{"compound": "AlF3", "space_group": "P4/nmm", "method": "DFT (r2SCAN)", "volume [Å³/atom]": 11.7, "expt.": "volume 11.63 Å³/atom (diffraction)"}
{"compound": "orthorhombic Ca₄N₂Se", "space_group": "Cmcm", "method": "DFT (r2SCAN)", "mean electron effective mass [m_e]": 0.40}
{"compound": "Ti2CdI4", "space_group": "C2/m", "method": "DFT (PBEsol)", "volume [Å³/atom]": 32.3}
{"compound": "trigonal Sn₃S₄Se₂", "space_group": "P3m1", "method": "MACE-MPA-0+D3(BJ) (machine-learned potential)", "lowest optical phonon at the zone centre (negative if imaginary) [cm⁻¹]": 19.94}
{"compound": "MnCo3Ga4", "space_group": "P4/mmm", "system": "+3% uniaxial strain along [001]", "method": "DFT (r2SCAN)", "lowest optical phonon at the zone centre (negative if imaginary) [cm⁻¹]": 85.95}
{"compound": "BaSnS3", "space_group": "R-3c", "method": "SevenNet-0 (machine-learned potential)", "remark": "without LO-TO splitting", "highest zone-center phonon frequency [cm-1]": 324}
{"compound": "cubic Pt₃Al", "space_group": "Pm-3m", "system": "biaxially strained by -3.6% in the (001) plane, cell otherwise fixed", "method": "hybrid DFT (HSE06)", "remark": "without LO-TO splitting", "highest zone-center phonon frequency [cm-1]": 270}
{"compound": "(111)-oriented tetragonal Y₁₀AuP₅S₄ surface", "space_group": "P4/mmm", "method": "DFT (r2SCAN)", "surface energy [J/m2]": 0.83}
{"compound": "monoclinic ordered Mg₀.₄Cd₀.₂Hg₀.₂Zn₀.₂S", "space_group": "Cm", "method": "DFT (LDA)", "computed band gap [eV]": 1.31}
{"compound": "monoclinic Y₂NBr₂Cl", "space_group": "C2/m", "method": "r2SCAN+rVV10", "distance to the next valence band [eV]": 0.39}
{"compound": "cubic Cu₃N", "system": "carbon dopant on a nitrogen site (CN)", "method": "r2SCAN with HSE06 band edges", "transition level above valence band (0/-1) [eV]": 0.20, "transition level below conduction band (0/-1) [eV]": 0.67}
{"compound": "AgVF6", "space_group": "P42/mcm", "method": "r2SCAN + spin-orbit coupling", "remark": "The undoped crystal's own electrons and holes change the coefficient by 10 μV/K or more up to 10¹⁹ per cm³ at 900 K, and the second set's often at heavier doping and lower temperature too. Those values hang on the gap, and on giving electrons and holes the same relaxation time. r2SCAN usually makes a gap too narrow. HSE06 gives these bands a gap of 2.40 eV; The holes are so heavy that they may hop rather than move in bands, which the calculation assumes", "undoped Seebeck coefficient (600 K) [μV/K]": 815, "undoped Seebeck coefficient (900 K) [μV/K]": 540}
{"compound": "P4₂/m PdS(001) with a R-3m Bi(01-12) overlayer", "method": "r2SCAN+rVV10", "shortest distance across [Å]": 2.59, "interface dipole [eV]": -1.38}
{"compound": "SrAu4Te", "space_group": "F-43m", "method": "DFT (r2SCAN)", "interband ε2 (3 eV)": 19, "interband ε2 (5 eV)": 6.7}
{"compound": "rhombohedral MgSc₂TiS₆", "space_group": "R-3", "method": "DFT (r2SCAN)", "volume [Å³/atom]": 20.6}
{"compound": "(010)-oriented rhombohedral CdGa₄Bi₄S surface", "space_group": "R3m", "system": "6.6 Å thick", "method": "hybrid DFT (HSE06)", "remark": "doubtful: it includes the strain energy of another functional's geometry", "surface energy [J/m2]": 0.35}
{"compound": "rhombohedral ordered Cs₀.₅Rb₀.₅Au", "space_group": "R-3m", "method": "hybrid DFT (HSE06)", "computed band gap [eV]": 2.54}
{"compound": "triclinic Cr₈Hf₇RuF₄₈", "space_group": "P-1", "method": "r2SCAN+U", "volume [Å³/atom]": 14.6}
{"compound": "trigonal MgPtIrO₆", "space_group": "P-31c", "method": "DFT (r2SCAN)", "energy above hull [meV/atom]": 75, "cohesive energy [eV/atom]": 4.65, "density [g/cm³]": 8.43, "formation energy with spin-orbit coupling [eV/atom]": -1.170}
{"compound": "tetragonal CaRu₂Sn₂B", "space_group": "P4/mmm", "method": "DFT (r2SCAN)", "absorption of a small sphere in water (400 to 700 nm) [μm²/μm³]": 13, "absorption of a small sphere in water (700 to 1350 nm) [μm²/μm³]": 6.0}
{"compound": "hexagonal Fe₃Al₂Ge", "space_group": "P6₃/mmc", "method": "DFT (r2SCAN)", "density of states within about 0.4 eV of the Fermi level [states/eV per atom]": 0.471, "spin polarisation near the Fermi level [%]": -15.55, "largest spin moment on one atom [μB]": 2.099}
{"compound": "Fr2KVF6", "space_group": "R-3m", "method": "r2SCAN+U", "mean Bader basin volume (Fr) [Å³]": 36.9, "mean Bader basin volume (K) [Å³]": 18.3, "mean Bader basin volume (V) [Å³]": 7.7, "mean Bader basin volume (F) [Å³]": 15.2}
{"compound": "monoclinic Hg₂PdBr₈", "space_group": "C2/m", "method": "r2SCAN+rVV10", "energy above hull [meV/atom]": 44, "cohesive energy [eV/atom]": 2.00, "density [g/cm³]": 5.77, "formation energy with spin-orbit coupling [eV/atom]": -0.378}
{"compound": "tetragonal ScMnAl₅", "space_group": "P4/mmm", "method": "r2SCAN + spin-orbit coupling", "orbital moments (spins along a, Sc) [μB]": -0.001}
{"compound": "KNO₃ phase IV", "space_group": "Pnma", "system": "conduction electrons", "method": "HSE06 + spin-orbit coupling", "remark": "The electrons are so heavy that they may hop rather than move in bands, which the calculation assumes", "Seebeck coefficient at 300 K (doping 1e+18 per cm³) [μV/K]": -748, "Seebeck coefficient at 300 K (doping 1e+19 per cm³) [μV/K]": -550, "Seebeck coefficient at 300 K (doping 1e+20 per cm³) [μV/K]": -352, "Seebeck coefficient at 300 K (doping 1e+21 per cm³) [μV/K]": -158}
{"compound": "monoclinic SiSTe", "space_group": "P2₁/c", "method": "DD-r2SCANH", "computed band gap [eV]": 3.12}
{"compound": "monoclinic Nb₂PdSn", "space_group": "P2₁/m", "method": "DFT (r2SCAN)", "nearest neighbours (Pd–Sn) [Å]": 2.75, "nearest neighbours (Nb–Nb) [Å]": 2.82}
{"compound": "monoclinic CrPd₃Cu", "space_group": "C2/c", "method": "DFT (r2SCAN)", "quadrupole coupling size (Cu) [MHz]": 10.6, "highest NQR line (Cu) [MHz]": 5.49}
{"compound": "monoclinic C₁₀H₄O₉Sr₂", "space_group": "C2/c", "method": "hybrid DFT (HSE06)", "computed band gap [eV]": 4.19}
{"compound": "tetragonal BaMgInSn₂", "space_group": "I-4m2", "method": "DFT (r2SCAN)", "field gradient Vzz (Sn) [×10²¹ V/m²]": -18.1, "field gradient's asymmetry (Sn)": 0.53}
{"compound": "CaAcAgTe3", "space_group": "P21/m", "system": "Te vacancy, site 2e at 0.75 0.25 0.99, in the growth that favours it most", "method": "r2SCAN+rVV10 with HSE06 band edges", "remark": "further charges may be stable", "formation energy with Fermi level in mid gap [eV]": 2.30}
{"compound": "(01-15)-oriented rhombohedral BaCa₂V₂O₈ surface", "space_group": "R-3", "system": "top layer O, then O and O", "method": "DFT (r2SCAN)", "surface energy [J/m2]": 0.63}